When a 2D slab of TiVSnS6 (R3) (1L) is calculated with rev-vdW-DF2, the cleavage energy is 0.36 J m⁻².
We ran r2SCAN+rVV10 on nickel phosphorus triselenide (R-3) and found that its Vzz at the Se nucleus is 43.6 ×10²¹ V/m² and its EFG asymmetry parameter η at the Se site is 0.11.
In experiments on Sr2MgMoO6 (P-1), the optical gap is 2.7 eV (at room temperature, from the onset of optical absorption). We ran MGGAC on triclinic double perovskite strontium magnesium molybdenum oxide and found that its theoretical max. energy gap near EF is 2.727 eV and its theoretical energy gap between occupied and unoccupied states is 2.727 eV.
When the Mg2ZnS2Se(110) surface (Cmc2_1) (18.0 Å thick) is calculated with SCAN+rVV10, the theoretical band gap Eg is 3.37 eV.
When V4Pt2C3 (P-3m1) is calculated with r²SCAN, the mass density is 10.66 g/cm3, the energy above the lowest-energy combination of other phases is 44 meV atom⁻¹, the atomization energy per atom is 6.43 eV atom⁻¹ and the electronic DOS g(EF) is 0.62 per eV per atom.
We ran r2SCAN + SOC on conduction electrons in barium orthothiosilicate (Pnma) and found that its largest ratio of power factor to scattering time at room temperature is 9.7 ×10¹⁰ W/(m K² s) and its largest ratio of power factor to scattering time at 600 K is 18 ×10¹⁰ W/(m K² s).
When Zr2C (P-3m1) is calculated with r²SCAN, the theoretical band gap Eg is 0.00 eV.
We ran MACE-MPA-0 (machine-learned potential) on MgHg5ZnTe7 (R3m) and found that its softest optical mode frequency at q = 0 (negative if unstable) is 14.15 1/cm.